NiSSb [P2_13]
functional: hybrid DFT (HSE06)
calculated band gap Eg: 0.00 eV
observed: band gap = 0 eV (metallic, no gap)

Cu3In2PdZr2 [P-4m2]
functional: WC
calculated band gap Eg: 0.00 eV

Ba3MgZn7 [Cmcm]
functional: DFT (r2SCAN)
calculated band gap Eg: 0.00 eV

ZnGe0.625Ti0.375O3 [R-3], random solid solution
functional: hybrid DFT (HSE06)
calculated band gap Eg: 4.82 eV

C3Si2 [I-4m2], under 2.5 GPa
functional: GFN1-xTB (tight binding)
calculated band gap Eg: 1.75 eV

Te3V2 [C2/m]
functional: r²SCAN+rVV10
calculated band gap Eg: 0.00 eV

Pb2InO3F [P4/nmm]
functional: DFT (r2SCAN)
calculated band gap Eg: 2.18 eV

CsScSSe [R3m]
functional: BLYP
calculated band gap Eg: 1.60 eV

CuLiO4Sr2 [P4/mmm]
functional: DFT (r2SCAN)
calculated band gap Eg: 0.42 eV

Ga2IrZr2 [P4/mbm]
functional: DFT (r2SCAN)
calculated band gap Eg: 0.00 eV

F6Fr2NaY [Fm-3m]
functional: hybrid DFT (HSE06)
calculated band gap Eg: 8.58 eV

Cu2SnS2Te [Imm2]
functional: hybrid DFT (HSE06)
calculated band gap Eg: 1.03 eV